First-principles data

compound, space group, method, estimated Ce³⁺ 5d→4f emission energy [eV]
Cs2KYH6, Fm-3m, "an estimate of Ce³⁺'s light (r²SCAN+U ΔSCF and a learned potential's force constants, scaled to measurement)", 1.91
Rb5Gd2Sc3O10, Cmcm, "an estimate of Ce³⁺'s light (r²SCAN+U ΔSCF and a learned potential's force constants, scaled to measurement)", 1.85